Task: estimate the r²SCAN result for Ga₂AuCuCa in I4̄m2.
Answer: volume 19.0 Å^3/atom

Q: What does r²SCAN give for La2FeCo3Si4 in P-4m2?
A: The DOS(EF) is 0.55 per eV per atom.

Q: What does r2SCAN+U give for Li₃NiAsO₇C in P2₁/m?
A: The electron DOS effective mass is 23 m0, the effective conduction band density of states (300 K) is 2.8e+21 cm^-3, the splitting between the lowest CB and the next like-spin CB is 0.00 eV, the mh is 12 m0, the hole DOS mass mdh is 8.8 m0 and the effective density of states at the valence band edge at room temperature is 6.6e+20 cm^-3.

Task: estimate the r2SCAN+rVV10 result for C₁₂H₁₆Cl₄CuN₂ in C2/c.
Answer: number of electrons in occupied 2p states per N atom 3.5, centre of gravity of the occupied N 2p states with respect to the top of the valence band -7.22 eV, number of electrons in occupied 1s states per H atom 0.6, centre of gravity of the occupied H 1s states with respect to the top of the valence band -5.82 eV, number of electrons in occupied 3d states per Cu atom 9.3 and centre of gravity of the occupied Cu 3d states with respect to the top of the valence band -1.87 eV

Task: estimate the r²SCAN result for ScMgNaF₆ in P3̄1c.
Answer: formation energy per atom -3.82 eV per atom

Experimentally, IrGa3 (P42/mnm) has a formation enthalpy of -165 kJ/mol (298 K, direct synthesis calorimetry).
Task: estimate the r²SCAN result for IrGa3 in Cmcm.
Answer: formation energy per atom -0.39 eV per atom

Q: What does r²SCAN give for GaNaO₂ in Pna2₁?
A: The root-mean-square displacement of Na along one axis at 298 K is 0.115 Å, the root-mean-square displacement of Ga along one axis at 298 K is 0.078 Å and the root-mean-square displacement of O along one axis at 298 K is 0.098 Å.

Task: estimate the r²SCAN result for AlCu₆Pd₁₂ in R3̄.
Answer: free-carrier plasma frequency 3.55 eV, Fermi-surface rms average of vF 3.22 ×10⁵ m/s, ρλ 17.2 ×10⁻¹⁶ Ω m², minimum plasma frequency 3.09 eV, largest intraband plasma frequency 4.32 eV and ρλ along the most favorable axis 12.3 ×10⁻¹⁶ Ω m²

Task: estimate the r²SCAN result for CoY₂Si in Amm2 (remark: metallic, and in good metals electrons carry most of the heat).
Answer: Pugh ratio (K/G) 1.82, longitudinal speed of sound 4.98 km/s, transverse elastic wave velocity vt 2.80 km/s, vm 3.12 km/s, T_Debye 333 K and κph,min 0.76 W/(m·K)

Q: What does RPBE give for PtFe₅(001) in Cmmm?
A: The RPBE-calculated hydrogen adsorption energy ΔE_H* is -0.54 eV, the CH₃ adsorption energy (RPBE) is 0.58 eV and the RPBE-calculated ΔE_ads(H) − ΔE_ads(CH₃) is -1.12 eV.

Q: What does r²SCAN give for Mn2Au6Zn in P42/mnm?
A: The formation energy per atom is -0.25 eV per atom.

Q: What does r²SCAN give for Ga₂Pd₇La₃ in I4/mmm?
A: The NN Pd–Ga separation is 2.48 Å and the NN La–Pd separation is 2.94 Å.

Task: estimate the r²SCAN result for CuGdO₂ in R3̄m (evaluated at temperature T = 600 K).
Answer: cubic anharmonic force as a percentage of the harmonic force at classical thermal displacements 28, four-phonon share of heat-carrying phonon scattering in per cent 25 and percentage contribution of tunneling to thermal conductivity 3

Q: What does r²SCAN give for Ag₂Mg₃Sr₄ in C2/m?
A: The bulk resistivity times mean free path along the axis where the product is largest is 29.9 ×10⁻¹⁶ Ω m².

Task: estimate the r²SCAN result for In₂Sc₂La in P4/mbm.
Answer: formation energy per atom -0.47 eV per atom

Q: What does r²SCAN give for SrBa₂TeO₆ in C2/m?
A: The calculated direct band gap is 4.33 eV and the calculated band gap including spin-orbit coupling is 4.26 eV.